Computed values

HSE06 predicts that Be2CN4Si in I2_12_12_1, No. 24 has a computed band gap of 5.03 eV.

HSE03 predicts that N6Ta3TiZr2 in R32, No. 155 has a computed band gap of 0.00 eV.

HSE06+D3 predicts that CH5NO2 in Pc (at 4 GPa) has a computed band gap of 6.02 eV.

HSE06 predicts that GeNi7Si2 in I4/mmm, No. 139 has a computed band gap of 0.00 eV.

r2SCAN predicts that CaO2Zn in Pnma, No. 62 has a computed band gap of 2.69 eV.

HSE06 predicts that CsCdCmTe3 in Cmcm, No. 63 has a computed band gap of 2.28 eV.

HSEsol gives Al6CN4O in P2_1, No. 4 a computed band gap of 4.98 eV.

GW (G0W0 from HSE06) predicts that HfO8TiZr2 in Cmm2, No. 35 has a computed band gap of 4.75 eV.

HSE06 gives HgAlTeBr in P3m1 a computed band gap of 2.69 eV.

r2SCAN gives Na2PbTc in P-6m2, No. 187 a computed band gap of 0.00 eV.

HSE06 gives Li3CmAs2 in P-3m1 a computed band gap of 0.00 eV.

HSE06 predicts that CoMnRb2Se4 in Fddd, No. 70 has a computed band gap of 0.26 eV.

HSE06 gives IrTaTe4 in Pmn2_1, No. 31 a computed band gap of 0.00 eV.

HSE06 predicts that Se3SiYb4 in Pmmm, No. 47 has a computed band gap of 0.00 eV.

MVS predicts that CCuInY2 in P4/mmm, No. 123 has a computed band gap of 0.00 eV.

HSE06 gives CeMnIrO6 in P-31c a computed band gap of 0.37 eV.

HSE06 predicts that Ag2F4O2U in C2/m, No. 12 has a computed band gap of 3.62 eV.

PBEsol+DMFT predicts that CTiW in Pmn2_1, No. 31 has a computed band gap of 0.00 eV.

HSE06 gives Br5CGd3 in P-1, No. 2 a computed band gap of 1.01 eV.

HSE06 predicts that CdSiS3 in R-3 has a computed band gap of 2.24 eV.

PBEsol gives Ga2Ge7 in R-3m, No. 166 a computed band gap of 0.00 eV.

GW (G0W0 from PBE) gives CClN in Pmmn (at 6 GPa) a computed band gap of 7.78 eV.

HSE06 predicts that AlPS4 in I222, No. 23 has a computed band gap of 3.55 eV.

HSE06 gives KLiSnS2 in C2/m (at 1 GPa) a computed band gap of 2.42 eV.

r2SCAN predicts that CsK2Li3Se3O12 in Imm2 (remark: doubtful: the cell's symmetry or starting geometry may have kept it from a lower structure) has a computed band gap of 4.77 eV.

RPBE predicts that S11Ta2Tl4 in P-1, No. 2 (remark: it relaxed far from the starting structure) has a computed band gap of 1.70 eV.

PBE0 gives MgP2Pb in I-42d, No. 122 a computed band gap of 1.73 eV.

HSE06+D3 predicts that InGa3Se4 in R3m (on the lattice of InGa3S4) has a computed band gap of 1.77 eV.

HSE06 predicts that Se8Ta2Te in I422, No. 97 has a computed band gap of 0.00 eV.

Measurements on unstrained GaN (zincblende, F-43m) find a band gap of 3.3 eV (extrapolated to 0 K). HSE06 gives zinc-blende GaN in F-43m, No. 216 (+3.6% shear strain between [110] and [001]) a computed band gap of 2.87 eV.

r²SCAN+U gives NaCaUCl6 in P-31c a computed band gap of 2.44 eV.

In experiments on Ag5IO6 (R-3c), the band gap is 1.4 eV (optical). B3LYP predicts that Ag5IO6 in R-3c, No. 167 has a computed band gap of 1.44 eV.